Computed values

MoP3O9 [Cc] | the RPA on the spins' coupling (on r2SCAN+U's orbitals) (remark: too small to rank the orders) | lead of parallel spins by the RPA -1 meV per magnetic atom
rocksaline MgMoN2, under biaxial strain of -4.5% in the (10-10) plane | SevenNet-0 (machine-learned potential) | volume 9 Å³/atom [expt.: unstrained MgMoN2 (P63/mmc): volume = 9.68 Å³/atom (298 K, diffraction)]